Simulation summary

barium monoxide (BaO) in P4/nmm
functional: PBE
static dielectric constant ε0: 17
lab value: BaO (Fm-3m): static permittivity = 34 (at 248 and 333 K, 600 MHz)

rock-salt lithium chloride
functional: PBEsol
theoretical band-gap energy: 6.4 eV
lab value: band gap = 9.4 eV (rock salt, mostly low-temperature values)

CaFe2SiO6 in C2
functional: r2SCAN+U
atomic volume: 12 Å^3/atom

gamma-dimagnesium silicate, +0.8% uniaxial strain along [001]
functional: PBEsol
remark: without LO-TO splitting
top zone-centre optical mode: 807 1/cm
lab value: unstrained Mg2SiO4 (spinel, Fd-3m): highest zone-centre phonon = 837 cm⁻¹ (powder, micro-Raman)